ferberite (FeWO4) in P2/c
functional: r²SCAN+D3
remark: D3 may have made this false
unit-cell edge length a: 4.684 Å
unit cell dimension b: 5.695 Å
unit cell dimension c: 4.943 Å
β angle: 89.45 deg
experiment: a = 4.725, b = 5.696, c = 4.95 Å (neutron powder diffraction, on the paper's own axes)

Lu5In3 in P6_3/mcm
functional: r²SCANh
unit-cell edge length a: 8.820 Å
unit cell dimension c: 6.400 Å

MgScAl6 in P4/mmm, +0.5% biaxial strain parallel to (001)
functional: r2SCAN meta-GGA
unit-cell edge length a: 5.823 Å
ρ_calc: 2.772 g/cc
⟨dNN⟩: 2.896 Å
lattice strain perpendicular to the (001) planes: -0.252 %

L12 CoPt3
functional: DFT (PBEsol)
unit-cell edge length a: 3.830 Å
experiment: a = 3.84 Å (L1_2)

Zn2Cd2S2SeTe in C2
functional: r2SCAN meta-GGA
unit-cell edge length a: 8.225 Å
unit cell dimension b: 11.86 Å
unit cell dimension c: 5.830 Å
ρ_calc: 5.139 g/cc
⟨dNN⟩: 2.457 Å

Ca4AuAgN2 in Pm
functional: r2SCAN meta-GGA
unit-cell edge length a: 3.558 Å
unit cell dimension b: 4.906 Å
unit cell dimension c: 9.284 Å

CBr4 in I-42m, pressure: 1 GPa
functional: HSE06+D3
unit-cell edge length a: 5.632 Å
unit cell dimension c: 9.088 Å
ρ_calc: 3.821 g/cc
⟨dNN⟩: 1.927 Å
d_min(Br–first shell): 1.927 Å
d_max from Br to its first coordination shell: 1.927 Å
experiment: CBr4 (C2/c) at ambient pressure: density 3.42 g/cm³

Ta3ReSe8 in Imm2, As substituting for Se (site 3 of 4), 12.5% As
functional: r²SCAN+rVV10
unit-cell edge length a: 3.386 Å
unit cell dimension b: 25.64 Å
unit cell dimension c: 5.910 Å
average bond length at the dopant site (3 nearest neighbors): 2.559 Å
volume change per atom: -0.850 %